tetragonal BiAm2 (I4/mmm)
functional: r2SCAN+rVV10
net spin moment: 4.88 μB per atom

monoclinic Al2Zn2S5 (C2), (001)-oriented surface
functional: r2SCAN
E_vac − E_VBM: 6.68 eV

2H-CrSe2
functional: r2SCAN+rVV10
rms vibrational amplitude of chromium along a single axis at T = 0 K: 0.041 angstrom
rms vibrational amplitude of selenium along a single axis at T = 0 K: 0.041 angstrom

orthorhombic ZnY2S4 (Pnma), V_Zn center
functional: r2SCAN with HSE06 band edges
(-1/-2) defect level above the top of the valence band: 1.10 eV
(-1/-2) defect level below the bottom of the conduction band: 2.28 eV

tetragonal GeSe2 (P4_2/nmc)
functional: r2SCAN+rVV10
bulk modulus K: 32 GPa

orthorhombic PdPS (Pbcn), V_S center, in the growth that favours it most
functional: r2SCAN+rVV10 with HSE06 band edges
remark: further charges may be stable
ΔH_f (E_F = E_VBM + E_g/2): 2.26 eV

triclinic Ir6Ni2Mn (P-1)
functional: r2SCAN
Bader volume averaged over Mn sites: 9.2 Å³
Bader volume averaged over Ni sites: 9.9 Å³
Bader volume averaged over Ir sites: 15.2 Å³

hexagonal ZrPo (P6_3/mmc)
functional: PBEsol
volume per atom: 25.4 Å^3/atom
experimental value: volume = 24.30 Å³/atom (diffraction)

triclinic Ti4CaSrO10 (P1), -2% biaxial strain in the (100) plane
functional: HSE06
longest Ti bond length in the first coordination shell: 2.015 angstrom
ε_zz (z normal to the (100) plane): 1.382 %

Cd2TeSe (P-4m2), (112) surface
functional: r2SCAN+rVV10
γ_surf: 0.40 J m⁻²

trigonal Hg3SSe2 (P3m1), +2% uniaxial strain along [0001]
functional: PBEsol
volume per atom: 28.0 Å^3/atom

monoclinic Sr3Ge2P4 (P2_1/c)
functional: Boltzmann equation in r2SCAN+rVV10
r2SCAN BTE coherent share of κ_lat at 300 K: 5.85 %
κ_L anisotropy (max/min) at 300 K from the r²SCAN phonon BTE: 1.29
lattice contribution to the thermal conductivity along the least conducting axis at 300 K, calculated by solving the BTE with the r²SCAN functional: 4.02 W/m·K
r2SCAN BTE mode-averaged phonon linewidth normalized by frequency at 300 K: 1.16 %
average lattice thermal conductivity at 300 K from the Boltzmann transport equation with r2SCAN: 4.53 W/m·K

orthorhombic In2Sr3P4 (Pnnm), In_P center, site 4g at 0.25 0.83 0
functional: DD-RSH-CAM
(+4/+3) defect level above the top of the valence band: 0.11 eV
(+4/+3) defect level below the bottom of the conduction band: 1.33 eV
(+1/0) defect level above the top of the valence band: 0.49 eV
(+1/0) defect level below the bottom of the conduction band: 0.94 eV
(0/-1) defect level above the top of the valence band: 0.81 eV
(0/-1) defect level below the bottom of the conduction band: 0.62 eV

tetragonal CsSi (I4_1/acd)
functional: r2SCAN
⟨q_Bader⟩(Cs): 0.70 e
⟨q_Bader⟩(Si): -0.70 e

cubic K4GeSe4 (P-43n), Br_Se center, site 24i at 0.1 0.35 0.61
functional: HSE06
(+1/0) defect level above the top of the valence band: 1.82 eV
(+1/0) defect level below the bottom of the conduction band: 1.42 eV
(0/-1) defect level above the top of the valence band: 2.28 eV
(0/-1) defect level below the bottom of the conduction band: 0.95 eV

trigonal Ag2GeTeO6 (P-31c), at 300 K
functional: r2SCAN
median phonon mean free path for heat conduction: 3.4 nm
median heat-carrier speed: 2.4 km/s
median relaxation time of heat-carrying phonons: 1.5 ps

RbCl2F (P4/mmm), +1% uniaxial strain along [100], other dimensions held
functional: vdW-DF-C09
lowest zone-centre optic mode frequency (negative when imaginary): 60.52 1/cm

orthorhombic ZnSe2O5 (Pbcn), F_O center, site 4c at 0 0.43 0.25
functional: r2SCAN with HSE06 band edges
E_ZPL (hole capture, initial charge 0): 2.47 eV
Franck–Condon shift for hole capture at charge 0: 1.41 eV
mean phonon energy of the q → q + 1 hole-capture transition with q = 0: 48 meV
HR factor S, lower limit (h⁺ capture, charge state 0): 29.3
classical hole capture barrier from the configuration coordinate diagram (initial charge 0): 0.20 eV
peak emission energy E_em for hole capture at charge 0 (if radiative): 1.06 eV

hexagonal In2MgP2 (P6_3/mmc)
functional: MACE-MPA-0 (machine-learned potential)
remark: without LO-TO splitting
highest phonon wavenumber at q = 0 (without LO–TO splitting): 255 1/cm

tetragonal TaHfSi (I4/mmm)
functional: r2SCAN
density of states at the Fermi level: 0.38 per eV per atom

triclinic CsH3P2O6 (P-1)
functional: r2SCAN
elastic tensor component C11: 42.0 GPa
elastic tensor component C12: 11.3 GPa
elastic tensor component C13: 14.8 GPa
elastic tensor component C22: 41.2 GPa
elastic tensor component C23: 13.0 GPa
elastic tensor component C33: 27.2 GPa

tetragonal AlGaMgS4 (I-4)
functional: r2SCAN
largest linear electro-optic coefficient: 1.94 pm/V
maximum n³r: 18.7 pm/V
maximum electro-optic figure of merit n³r/ε (ε along the field): 2.59 pm/V

tetragonal HfFeSr2O6 (P4/mmm)
functional: r2SCAN+U
interband part of Im ε(ω) at a photon energy of 3 eV: 4.8
interband part of Im ε(ω) at a photon energy of 5 eV: 0.65

cubic Pd3CaO4 (Pm-3n), (110)-oriented surface, terminated by half a plane of CaO2, with Pd beneath
functional: r2SCAN
out-of-plane displacement of outer calcium atoms (positive away from the slab centre): -0.13 angstrom
out-of-plane displacement of outer oxygen atoms (positive away from the slab centre): -0.08 angstrom

monoclinic NbTl2Br2Cl4 (C2/m)
functional: HSE06
calculated VBM–CBM gap: 1.46 eV

tetragonal InAg4Sr2Ge3 (P-4m2)
functional: r2SCAN
resistivity × MFP, worst axis: 22.7 ×10⁻¹⁶ Ω m²

monoclinic Ta4PdCo2S12 (C2/m)
functional: r2SCAN+rVV10
E_exf per unit area: 21.9 meV/Å²
E_exf per atom: 66 meV atom⁻¹
IE (monolayer): 5.98 eV

Li2GdIO6 (R-3)
functional: r2SCAN
pressure coefficient of the band gap dE_g/dP: 36.8 meV/GPa
calculated hydrostatic deformation potential of the gap (dE_g/dlnV): -4.13 eV
calculated volume deformation potential of the minimum direct band gap: -5.43 eV
normalized volume derivative of the magnetic moment, (V/M)(dM/dV): 0.01
bulk modulus: 112 GPa

monoclinic Pt3RhNb4 (C2/m)
functional: r2SCAN
interband part of Im ε(ω) at a photon energy of 0.5 eV: 23
interband part of Im ε(ω) at a photon energy of 0.75 eV: 17
interband part of Im ε(ω) at a photon energy of 1 eV: 23
interband part of Im ε(ω) at a photon energy of 1.25 eV: 30
interband part of Im ε(ω) at a photon energy of 1.5 eV: 38
interband part of Im ε(ω) at a photon energy of 2 eV: 34

orthorhombic PdTe2 (Cmc2_1)
functional: r2SCAN+rVV10
single-layer electron affinity: 4.49 eV
layer thickness between outermost atomic planes: 2.80 angstrom
center-to-center distance between adjacent layers in the bulk: 5.51 angstrom
shortest interatomic distance between layers: 3.57 angstrom

tetragonal Rh2BaGeAs (I4mm), -1.5% biaxial strain in the (001) plane
functional: r2SCAN
volume per atom: 21.3 Å^3/atom

BaCu2MnCl8 (C2/m)
functional: r2SCAN+U+rVV10
volume per atom: 25.4 Å^3/atom